{"compound": "GaCoFeTi", "space_group": "F-43m", "method": "DFT-PBEsol", "formation energy from the elements [eV/atom]": -0.55}
{"compound": "Nb8Sr7BaO24", "space_group": "Pm-3m", "method": "DFT-r2SCAN", "average QTAIM charge of Ba [e]": 1.55, "average QTAIM charge of Sr [e]": 1.63, "average QTAIM charge of Nb [e]": 2.48, "average QTAIM charge of O [e]": -1.37}
{"compound": "MoSrO4", "space_group": "R-3m", "method": "DFT-PBEsol", "volume [Å3/atom]": 11.9, "observed": "MoSrO4 (I41/a): volume = 14.55 Å³/atom (diffraction)"}
{"compound": "Bi2ZnSr", "space_group": "I4/mmm", "method": "r2SCAN+rVV10, for the best-conducting or the mean polarisation", "remark": "above a zero of ε1 at 1.58 eV that is too damped to count", "first plasmon energy Ep (best-conducting or mean polarisation) [eV]": 12.63}
{"compound": "AgBa2LiO4", "space_group": "P4/mmm", "method": "DFT-r2SCAN", "formation energy from the elements [eV/atom]": -1.91}
{"compound": "wurtzite AlN", "space_group": "P63mc", "system": "aluminum-site lithium neighboring aluminum-site gallium", "method": "DFT-r2SCAN", "donor level (+1/0) above Ev [eV]": 0.05, "acceptor level (0/−1) above Ev [eV]": 0.68, "double acceptor level (−1/−2) above Ev [eV]": 1.36}
{"compound": "VBa6O8", "space_group": "Fm-3m", "method": "DFT-r2SCAN", "remark": "the magnetic order is undecided", "maximum local moment m_max [μ_B]": 0.82, "spontaneous magnetization [T]": 0.00, "magnetic energy difference ΔE = E_other − EFM (lowest-energy other order) [meV per magnetic atom]": -1}
{"compound": "La6CO2N2", "space_group": "C2/m", "method": "DFT-r2SCAN", "number of interstitial electrons per formula unit": 0.14}
{"compound": "Tl4InP3S3", "space_group": "Pmm2", "method": "DFT-r2SCAN", "density ρ [g/cm3]": 6.012, "average nearest-neighbour interatomic distance [Å]": 2.537, "lattice constant a [Å]": 4.182, "b [Å]": 12.51, "unit-cell parameter c [Å]": 5.919, "mean interatomic distance between indium and its 4 nearest neighbouring atoms [Å]": 2.548}
{"compound": "PdNiFrF5", "space_group": "Imma", "method": "r2SCAN+U", "zz component of the Fr electric-field-gradient tensor in its principal axis system [×10²¹ V/m²]": 17.4, "ηQ(Fr)": 0.15, "zz component of the Ni electric-field-gradient tensor in its principal axis system [×10²¹ V/m²]": -1.74, "ηQ(Ni)": 0.34, "unsigned quadrupole coupling constant (QCC) of Ni [MHz]": 6.81, "Ni NQR frequency ν_NQR (highest line) [MHz]": 3.47}
{"compound": "Bi3Sr7O2", "space_group": "I4/mmm", "method": "PBEsol with spin–orbit coupling", "intraband plasma frequency Ωp [eV]": 1.9, "rms electron speed at EF [×10⁶ m/s]": 0.34, "logarithmic average phonon frequency ω_log [meV]": 9.5, "Allen–Dynes root-mean-square phonon frequency ω2 [meV]": 15, "product λ⟨ω²⟩ of electron-phonon coupling strength and mean-square phonon energy [meV²]": 63, "phonon energy at 50% of the integrated e-ph coupling strength λ [meV]": 9.0}
{"compound": "ZnCaP", "space_group": "C2/m", "method": "DFT-r2SCAN", "thermal expansion contribution to the band gap temperature coefficient at room temperature [meV/K]": -0.08, "lattice expansion contribution to the zero-point renormalization of the band gap [meV]": -11, "band gap shift at room temperature due to zero-point and thermal lattice expansion [meV]": -27}